DFT results

Within r²SCAN, Nb2Sn in I4/mmm is found to have a bandgap calculated with spin–orbit coupling (SOC) of 0.00 eV.
Within HSE06, a substitutionally disordered alloy of Ti0.077Si0.923C in F-43m, No. 216 is found to have a bandgap calculated with spin–orbit coupling (SOC) of 2.38 eV and a computed bowing constant of the band gap of -0.72 eV.
AuPdNiSc in I-4m2, No. 119 was studied in r²SCAN, where its bandgap calculated with spin–orbit coupling (SOC) equals 0.00 eV.
A substitutionally disordered alloy of LiTa0.25Nb0.75O3 in R3c, No. 161 was studied in HSE06, where its bandgap calculated with spin–orbit coupling (SOC) equals 5.02 eV, its computed min. direct gap equals 5.11 eV, its computed bowing constant of the band gap equals 0.58 eV and its band gap bowing with SOC equals 0.49 eV. Experiment gives undoped LiNb0.75Ta0.25O3 (alloy, R3c) a band gap of 4.1 eV (diffuse reflectance).
U3PaK3S8 in R-3m, No. 166 was studied in r2SCAN+rVV10, where its bandgap calculated with spin–orbit coupling (SOC) equals 0.00 eV.
Within r2SCANh, Al15Cu16AsSe16S16 in C2, No. 5 is found to have a bandgap calculated with spin–orbit coupling (SOC) of 1.99 eV, a crystal density of 4.23 g cm⁻³ and an energy relative to competing phases of 30 meV/atom.
Cd8Te7Se in F-43m was studied in r2SCAN+rVV10, where its bandgap calculated with spin–orbit coupling (SOC) equals 0.73 eV.
Within r²SCAN, La2PtZn in Amm2 is found to have a bandgap calculated with spin–orbit coupling (SOC) of 0.00 eV.